Simulation summary

| Crystal | Space group | System | Theory | Calculated E_gap [eV] | expt. |
|---|---|---|---|---|---|
| epsilon-dititanium nitride | - | uniaxial ε_[110] = +2.4%, ε⊥ = 0 | GGA-PBEsol | 0.00 | - |
| lead | No. 225 | 1 GPa | DFT-LDA | 0.00 | Pb (Fm-3m) at ambient pressure: band gap = 0 eV (a metal, no gap) |
| Lu(BF4)F2 | No. 29 | - | HSE06 hybrid DFT | 9.88 | - |
| wurtzite zinc oxide | No. 186 | +3.6% (0001) biaxial strain | HSE06@PBE | 2.57 | unstrained ZnO (wurtzite, P63mc): band gap = 3.37 eV |
| elpasolite cesium sodium indium chloride | - | - | HSE06 hybrid DFT | 4.58 | optical gap = 4.9 eV (powder, UV-vis absorption) |
| cubic cesium antimonide | No. 225 | - | HSE06 hybrid DFT | 1.31 | band gap = 1.6 eV (DO3) |
| TiSnS4 | I-4 | on the lattice of ZrSnS4 | GGA-PBEsol | 0.91 | - |
| calcium carbide | No. 139 | +1.6% (100) biaxial strain | HSE06@PBE | 2.46 | - |
| AlGaNAs | No. 156 | - | PBE+D3+SOC | 0.00 | - |
| CuInSnTe4 | I-4 | - | HSE06 hybrid DFT | 0.58 | - |
| SrCa2SnS4 (strontium calcium tin sulfide) | No. 10 | - | r2SCAN+rVV10 | 2.03 | - |
| NbN | P63mc | - | HSE06+SOC | 0.00 | NbN (phase not stated): band gap = 0 eV (a metal, no gap) |
| Na3VOS3 | R3m | - | HSE06 hybrid DFT | 2.00 | - |
| Sr3ScP3 | R3c | - | HSE06 hybrid DFT | 1.85 | - |
| NiAs-type SnCu | - | +1% [0001] uniaxial strain | GGA-PBE | 0.00 | - |
| ordered PbS0.5Te0.5 | No. 166 | - | LAK | 1.15 | - |
| iron tetrafluoride | No. 63 | - | r2SCAN+U | 0.94 | - |
| Li2TaNbO6 (lithium tantalum niobium oxide) | No. 146 | -0.8% (0001) biaxial strain | PBEsol0 | 5.75 | - |
| VPtSe2Te2 | No. 10 | cell parameters taken from TaPtSe2Te2 | vdW-DF2 | 0.00 | - |
| Mn2O(PO4) | No. 15 | - | HSE06 hybrid DFT | 2.24 | - |
| intermetallic TiZnAl | No. 65 | - | r2SCAN meta-GGA | 0.00 | - |
| HgZn2S3 (mercury zinc sulfide) | No. 44 | - | HSE06 hybrid DFT | 2.07 | - |
| BaZnBiSb (barium zinc bismuth antimonide) | No. 139 | - | r2SCAN meta-GGA | 0.00 | - |
| BeSnF4 (beryllium tin fluoride) | No. 5 | - | DD-RSH-CAM with spin-orbit coupling | 7.68 | - |